When Sn3Pt2NiSc3 in P-62m, hexagonal is calculated with r²SCAN, the V/N is 18.7 Å³ per atom.
When wurtzite CdS in P63mc is calculated with PET-OMat-S+D3(BJ) (machine-learned potential), the V/N is 25.2 Å³ per atom. As measured, it has a volume of 25.12 Å³/atom (diffraction).
When ferroelectric LiNbO3 in R3c is calculated with PET-OMAD-S (machine-learned potential), the V/N is 10.5 Å³ per atom. Experiment gives LiNbO3 (R3c) a volume of 10.55 Å³/atom (diffraction).
When Sn2Ba in P63/mmc, hexagonal is calculated with r²SCAN, the V/N is 36.2 Å³ per atom. In experiments on Sn2Ba (P-3m1), the volume is 34.65 Å³/atom (293 K, diffraction).
When SiGeO4 in I41md (-1% uniaxial strain along [001]) is calculated with PBEsol+D3(BJ), the V/N is 8.6 Å³ per atom.
We ran r²SCAN on Pb2DyTaO6 in Pnma and found that its V/N is 15.0 Å³ per atom.
We ran r2SCAN+rVV10 on InO2H in P213, cubic and found that its V/N is 9.4 Å³ per atom. Experiment gives InO2H (Pmn21) a volume of 9.80 Å³/atom (diffraction).
We ran HSE06 on GdLaF6 in P-6m2, hexagonal and found that its V/N is 13.0 Å³ per atom.
When Mn2Na3O2S2 in C2, monoclinic is calculated with r²SCAN, the V/N is 17.0 Å³ per atom.
When B2 RuAl in Pm-3m is calculated with revPBE, the V/N is 13.7 Å³ per atom. In experiments on it, the volume is 13.39 Å³/atom (diffraction).
When Cu3TaSeS3 in R3m is calculated with HSE06, the V/N is 22.2 Å³ per atom.
When CdTe is calculated with GGA-PBEsol, the V/N is 34.4 Å³ per atom. In experiments on it, the volume is 34.01 Å³/atom (diffraction).
When Zn2MgSe3 in I-4m2, tetragonal is calculated with GGA-PBEsol, the V/N is 23.6 Å³ per atom.
We ran GGA-PBE on cubic Li2S (at 10 gigapascals) and found that its V/N is 13.0 Å³ per atom. In experiments on Li2S (Fm-3m) at ambient pressure, the volume is 15.62 Å³/atom (diffraction).
When Na2Te in Fm-3m (at 3 GPa) is calculated with GGA-PBEsol, the V/N is 28.2 Å³ per atom. Measurements on Na2Te (Fm-3m) at ambient pressure find a volume of 32.60 Å³/atom (diffraction).
We ran MACE-MPA-0 (machine-learned potential) on LaYO3 in P3m1 (1 + 1 superlattice) and found that its V/N is 15.3 Å³ per atom.
We ran PET-OMAD-S (machine-learned potential) on Zr2HfN3 in I4/mmm, tetragonal and found that its V/N is 11.6 Å³ per atom.
We ran r2SCAN+rVV10 on PtCuBi in F-43m and found that its V/N is 20.3 Å³ per atom.
We ran r²SCAN on NpLiO4 in Cmmm, orthorhombic and found that its V/N is 12.1 Å³ per atom.
We ran GGA-PBEsol on Zn2BeS3 in P3m1, trigonal (under biaxial strain of +2% in the (10-10) plane) and found that its V/N is 18.0 Å³ per atom.
When ordered Ga0.5In0.5N in P-4m2, tetragonal is calculated with GGA-PBEsol, the V/N is 13.3 Å³ per atom.
When HfTiCN in P4/mmm, tetragonal is calculated with GGA-PBE, the V/N is 11.0 Å³ per atom.
When YSbSe in Imm2, orthorhombic (nonmagnetic calculation) is calculated with r2SCAN+rVV10, the V/N is 25.2 Å³ per atom.
When Pb2OF2 in P42/nmc is calculated with r²SCAN, the V/N is 19.2 Å³ per atom. Measurements on it find a volume of 19.02 Å³/atom (diffraction).